Simulation summary

## Rb2MoSe4 [Pnma]
r²SCAN+rVV10 results
n-type DOS effective mass: 1.0 m₀
NC (300 K): 2.5e+19 per cm³
energy offset of the second conduction band from the first: 0.16 eV
hole mass: 1.2 m₀
mh* (DOS): 1.6 m₀
effective density of states for holes at T = 300 K: 4.9e+19 per cm³

## Y3SbO7 [P-1], temperature: 300 K
r2SCAN meta-GGA results
intragrain lattice thermal conductivity along a for a grain size of 100 nm: 2.9 W/m-K
κL ∥ b (within one 100 nm grain): 2.7 W/m-K
c-axis lattice thermal conductivity of a single 100 nm grain: 3.2 W/m-K

## gallium monotelluride [R-3m]
r²SCAN+D3(BJ)-ATM results
mean atomic volume: 31 A^3/atom
experiment: GaTe (C2/m): volume 29.94 Å³/atom (diffraction)

## forsterite (Mg2SiO4) [Pnma]
r2SCAN meta-GGA results
B0: 132 GPa
experiment: bulk modulus 130 GPa (olivine, Voigt-Reuss-Hill average)

## VP2O7 [P21]
HSE06 hybrid DFT results
high-frequency dielectric constant: 3.34
RI: 1.83
birefringence δ: 0.156
sub-bandgap reflectance: 0.086
electronic polarizability: 13.2 Å³ per formula unit

## Sr3Al2ZrO8 [P-3m1]
r2SCAN meta-GGA results
hole effective mass mh* in the (001) plane: 4.9 m₀
effective hole mass along the crystallographic c axis: 12 m₀

## scheelite-type barium tungsten oxide [I41/a], (001) in-plane biaxial strain of -3%, no out-of-plane cell relaxation
DFT (PBEsol) results
total (electronic + ionic) dielectric constant: 10
experiment: unstrained BaWO4 (I41/a): static permittivity 8.2 (ceramic, microwave)

## CeCu2Ge2 [I4/mmm]
r2SCAN meta-GGA results
formation energy: -0.6 eV per atom

## CsAg3S2 [C2/m]
HSE06+SOC results
900 K conductivity-to-relaxation-time ratio (undoped): 0.0023 ×10¹⁸ per Ω m s

## IrPt4Ni3 [I4/mmm]
PBEsol+DMFT results
largest long-lived d-shell local moment in the paramagnetic state: 0.340 μ_B
largest instantaneous d-shell magnetic moment: 1.066 μ_B
quasiparticle mass enhancement 1/Z: 1.601

## Mg3HgZn2S6 [Cm]
HSE06 hybrid DFT results
remark: doubtful: it includes the strain energy of another functional's geometry
formation energy: -1.1 eV per atom

## BaAu2F8 [I-4], negative charge carriers (e⁻)
HSE06+SOC results
remark: The electrons are so heavy that they may hop rather than move in bands, which the calculation assumes
thermoelectric power at 900 K and a carrier density of 1e+18 cm⁻³: -827 μV/K
thermoelectric power at 900 K and a carrier density of 1e+19 cm⁻³: -628 μV/K
thermoelectric power at 900 K and a carrier density of 1e+20 cm⁻³: -430 μV/K
thermoelectric power at 900 K and a carrier density of 1e+21 cm⁻³: -229 μV/K